According to r²SCAN+rVV10, Rb2V2OS2 (space group I4/mmm) has a net magnetization of 0.00 μB/atom.

According to r²SCAN0, tetragonal gallium(III) phosphate (GaPO4) (space group I-4) has a net magnetization of 0.00 μB/atom.

At the RPBE level, trigonal ordered Ga0.5Al0.5N (space group P3m1) (ε_biax = +1.2% in the (0001) plane) shows a calculated lowest direct bandgap of 2.529 eV.

At the PET-OMAD-S (machine-learned potential) level, tetragonal Hf2Cd (space group I4/mmm) shows a minimum optical phonon frequency ω_min at the Γ point (imaginary modes negative) of 86.42 cm⁻¹.

According to r²SCAN+D4, monoclinic P2O2F4 (space group Cm) has a net magnetization of 0.00 μB/atom.

According to DFT-PBEsol, trigonal YAlN2 (space group P3m1) (ε_biax = +2% in the (0001) plane) has a polycrystalline shear modulus in the Voigt-Reuss-Hill approximation of 43.85 GPa, a polycrystalline Young's modulus (Hill) of 118.2 GPa, an elastic tensor component C11 of 187.9 GPa, an elastic tensor component C12 of 92.13 GPa and an elastic tensor component C13 of 109.6 GPa.

According to r²SCAN+rVV10, Ca2RuO3Cl (space group Pc) has a mass density of 4.41 g/cm3, an energy relative to the most stable decomposition products of 209 meV atom⁻¹ and a cohesive energy E_c of 5.24 eV/atom.

At the optB86b-vdW level, orthorhombic LuSBr (space group Pmmn) shows a mass density of 5.75 g/cm3 and an energy relative to the most stable decomposition products of -13 meV atom⁻¹. Experiment gives it a density of 5.67 g/cm³ (FeOCl type, X-ray density).

According to DFT-r2SCAN, orthorhombic LiBaCl3 (space group Imma) has a mass density of 3.49 g/cm3 and a cohesive energy E_c of 4.07 eV/atom.

According to r²SCAN+D3, MgPt(OH)6 (space group R3) has a net magnetization of 0.00 μB/atom.

According to r²SCAN+rVV10, K2NaOI (space group Cmcm) has a volume of 29.6 Å3/atom.

According to DFT-r2SCAN, NiAs-type titanium monoantimonide has a mass density of 6.39 g/cm3, a cohesive energy E_c of 4.18 eV/atom and a DOS at the Fermi level of 0.83 per eV per atom.

According to DFT-r2SCAN, the (001) tetragonal SrRu2Ge2 surface (space group I4/mmm) has a surface formation energy of 1.02 J/m^2.

According to r²SCAN+U, Sr2Fe6O11 (space group P1) has a mass density of 4.44 g/cm3 and an energy relative to the most stable decomposition products of 16 meV atom⁻¹.

According to DFT-HSE06, SrPb2WO6 (space group R3) has a calculated smallest valence-to-conduction band separation at the same k-point of 3.86 eV.

At the r²SCAN+U level, trigonal NiMnF6 (space group P-31c) shows a net magnetization of 0.62 μB/atom. In experiments on NiMnF6 (phase not stated), the saturation moment per atom is 0.569 μB (4.2 K).

According to DFT-r2SCAN, orthorhombic La3InO6 (space group Cmc21) has a net magnetization of 0.00 μB/atom.

According to DFT (LDA), α-gallium(III) fluoride has a volume of 10.6 Å3/atom. Experiment gives it a volume of 11.77 Å³/atom (293 K, diffraction).

According to EAM (force field), FeCoPdNi (space group Pmmm) (+3% biaxial strain in the (100) plane) has a volume of 12.4 Å3/atom.

At the r²SCAN+rVV10 level, La2Cu4O7 (space group C2/m) shows a bulk modulus B of 63 GPa.

At the DFT-r2SCAN level, monoclinic VSeS (space group P21/m) shows a mass density of 4.55 g/cm3, an energy relative to the most stable decomposition products of 40 meV atom⁻¹, a cohesive energy E_c of 4.32 eV/atom and a DOS at the Fermi level of 0.33 per eV per atom.

According to VASP (PBE, one k-point), the Te defect in 2e14 cm⁻³ doped Si of thickness 1.7 µm has an E_t − E_v of the first level of 0.506 eV, a last defect level's depth below E_c of 0.382 eV and a log₁₀ of the dark current density J_dark of -16.6 A/cm².

According to SevenNet-l3i5 (machine-learned potential), rhombohedral ScBi2AlO6 (space group R3) (remark: without LO-TO splitting) has a highest optical phonon frequency at Γ of 670 cm⁻¹.

At the r²SCAN, harmonic level, tetragonal niobium oxide phosphate (NbO(PO4)) (space group P4/nmm) shows a lowest zone-center optical phonon frequency from r2SCAN (imaginary modes shown as negative) of 41 cm⁻¹, a r2SCAN maximum zone-center phonon frequency without the nonanalytic correction of 1136 cm⁻¹, a lowest cell-doubling phonon frequency (r2SCAN, negative if imaginary) of 56 cm⁻¹, a largest imaginary phonon frequency (r2SCAN, given as negative, 0 if none) of 0 cm⁻¹, a highest phonon frequency calculated with r2SCAN of 1212 cm⁻¹ and a mode-averaged phonon frequency ω_avg from the r2SCAN meta-GGA of 488 cm⁻¹.

At the DFT-r2SCAN level, Cu: the Cu(100) surface with 2 Cu and 1 Si added, structure a9ac6b shows a relative energy (starting structure = 0) of -0.60 eV.

At the r²SCAN+D4 level, tetragonal antimony telluride iodide (SbTeI) (space group P-4m2) shows a net magnetization of 0.00 μB/atom.

At the DFT (LDA) level, a neutral S vacancy (site 2 of 3) in HfSSe (space group P3m1) (36-atom cell) (remark: doubtful: the moment doesn't fit the electron count, so bands are partly filled on this k-mesh) shows a net μ_spin per cell of 1.7 Bohr magnetons and a highest spin moment of any atom of 0.354 Bohr magnetons.

At the r²SCAN+SOC level, cubic Sr2OsH6 (space group Fm-3m) shows a volume of 12.3 Å3/atom.

According to PET-OMAD-S (machine-learned potential), tetragonal Ti2Ag (space group I4/mmm) (ε_biax = +1.5% in the (001) plane) has a volume of 16.6 Å3/atom.

According to r²SCAN+rVV10, rhombohedral PbBiTe2Br (space group R-3m) has a heat of formation of -0.53 eV/atom.

At the DFT-PBEsol level, rhombohedral AlBAs2 (space group R3m) shows a calculated lowest direct bandgap of 0.532 eV.

According to DFT-PBE, cubic CdCNi3 (space group Pm-3m) (keeping the MgCNi3 lattice) has an electronic density of states near the Fermi level (within about 0.2 eV) of 0.800 states/eV per atom and a highest spin moment of any atom of 0.000 Bohr magnetons.